Table 6. Ionization energy of some elements
Element	IE (kJ/mol)
phosphorus	1012
sulfur	1000
chlorine	1251
argon	1521
potassium	419
calcium	590
scandium	633
titanium	659
vanadium	651
chromium	653